{"formula": "Sm (rhombohedral, R-3m, 9 atoms per cell, hexagonal axes)", "source": "measured", "cell volume V": "298.1 Å³, or 33.12 Å³ per atom"}
{"formula": "ZrSi2 (Cmcm, 12 atoms per cell, diffraction)", "source": "measured", "cell volume V": "201.5 Å³, or 16.79 Å³ per atom"}
{"formula": "AgF (rock-salt, Fm-3m, 8 atoms per cell)", "source": "measured", "cell volume V": "120.6 Å³, or 15.07 Å³ per atom"}
{"formula": "PrMg (Pm-3m, 2 atoms per cell, diffraction)", "source": "measured", "cell volume V": "58.64 Å³, or 29.32 Å³ per atom"}
{"formula": "MgAl2O4 (spinel, Fd-3m, Z = 8, synthetic)", "source": "measured", "cell volume V": "532 Å³, or 9.50 Å³ per atom"}
{"formula": "ZnO (wurtzite, P63mc, Z = 2, synthetic)", "source": "measured", "cell volume V": "47.58 Å³, or 11.90 Å³ per atom"}
{"formula": "C4H7O2N (P21, 28 atoms per cell, 295 K, diffraction)", "source": "measured", "cell volume V": "243.9 Å³, or 8.71 Å³ per atom"}
{"formula": "CuHOF (P21/c, 16 atoms per cell, diffraction)", "source": "measured", "cell volume V": "158 Å³, or 9.87 Å³ per atom"}
{"formula": "EuPH5CO7 (P-1, 30 atoms per cell, 296 K, diffraction)", "source": "measured", "cell volume V": "326.5 Å³, or 10.88 Å³ per atom"}
{"formula": "CaGa4O7 (C2/c, 48 atoms per cell, diffraction)", "source": "measured", "cell volume V": "641.2 Å³, or 13.36 Å³ per atom"}
{"formula": "BePbF4 (Pnma, Z = 4, diffraction)", "source": "measured", "cell volume V": "309.7 Å³, or 12.91 Å³ per atom"}
{"formula": "In5Se5Br (Pmn21, 22 atoms per cell, diffraction)", "source": "measured", "cell volume V": "582.6 Å³, or 26.48 Å³ per atom"}
{"formula": "ThS (B1, Fm-3m, Z = 4)", "source": "measured", "cell volume V": "184.2 Å³, or 23.03 Å³ per atom"}
{"formula": "MgGeO3 (Pbca, 80 atoms per cell, 298 K, X-ray powder diffraction)", "source": "measured", "cell volume V": "900.5 Å³, or 11.26 Å³ per atom"}
{"formula": "Cs6GaSb3 (P21/m, Z = 2, diffraction)", "source": "measured", "cell volume V": "880.2 Å³, or 44.01 Å³ per atom"}
{"formula": "CrSn2 (Fddd, 48 atoms per cell, diffraction)", "source": "measured", "cell volume V": "940.7 Å³, or 19.60 Å³ per atom"}
{"formula": "Ba3Al3P5 (R-3c, hexagonal axes, 198 atoms per cell, 200 K, diffraction)", "source": "measured", "cell volume V": "5343 Å³, or 26.99 Å³ per atom"}
{"formula": "Al12Mg17 (γ, cI58, I-43m, Z = 2)", "source": "measured", "cell volume V": "1178 Å³, or 20.30 Å³ per atom"}
{"formula": "Nb3SiTe6 (Pnma, Z = 4, diffraction)", "source": "measured", "cell volume V": "1019 Å³, or 25.47 Å³ per atom"}
{"formula": "In2PbS4 (Pnma, Z = 4, diffraction)", "source": "measured", "cell volume V": "619.7 Å³, or 22.13 Å³ per atom"}
{"formula": "H20C3N4O10 (Fmm2, 148 atoms per cell, diffraction)", "source": "measured", "cell volume V": "1199 Å³, or 8.10 Å³ per atom"}
{"formula": "MgAs4Rh6 (P-6m2, Z = 1, diffraction)", "source": "measured", "cell volume V": "165.4 Å³, or 15.03 Å³ per atom"}
{"formula": "Ni2MnSn (L2_1 (Heusler), Fm-3m, 16 atoms per cell)", "source": "measured", "cell volume V": "221.2 Å³, or 13.83 Å³ per atom"}
{"formula": "RbH (Fm-3m, Z = 4, X-ray powder diffraction)", "source": "measured", "cell volume V": "219.9 Å³, or 27.49 Å³ per atom"}